When Sb on Ge's site in Ge3F8 (P21/c) is calculated with the study of a defect in HSE06 (with r2SCAN+rVV10's lattice and size correction), the HSE06 donor charge transition level below the conduction band minimum is 3.20 eV, the acceptor transition level of the defect above the valence band maximum (HSE06) is 2.74 eV and the HSE06-calculated depth ΔE of the deepest defect level from the closer of E_c and E_v is 2.74 eV.
We ran r2SCAN on MgRh6As4 (P-6m2) and found that its Fermi-level density of states is 0.44 per eV per atom.
When a neutral Co vacancy in LaCoN3 (C2/m) (30-atom cell, from the pure elements) is calculated with r2SCAN, the E_form is 0.98 eV.
We ran r2SCAN on GaInSc₄Zn₂ (R3̄m) and found that its B_0 is 81 GPa.
When Zn hopping between interstitial positions in θ-Al₂O₃ (q=0) is calculated with r2SCAN (remark: this method missed its lab check), the energy barrier to migration along [0 1 0] is 0.48 eV.
We ran r2SCAN+U on La₃Ni₂O₇ (P2₁/m) and found that its largest site-resolved magnetic moment is 1.52 μ_B, its saturation magnetic polarisation J_s is 0.00 T and its magnetic energy difference ΔE = E_other − E_FM (lowest-energy other order) is -11.4 meV per magnetic atom. When La3Ni2O7 (Cmcm) is measured, the ordered moment is 0.66 μB (powder, for Ni, 4 K, muon spin rotation).
When Ca₆InZn₂ (Immm) is calculated with r2SCAN+rVV10, the imaginary part of the interband dielectric function averaged over 800–2500 nm is 34.7, the average C_abs/V of a small sphere in water (λ = 700–1350 nm) is 6.2 μm² per μm³ and the average C_abs/V of a small sphere in water (λ = 400–700 nm) is 38.6 μm² per μm³.
We ran r2SCAN on MgMo₂O₇ (P2₁) and found that its ΔH_f is -2.22 eV atom⁻¹.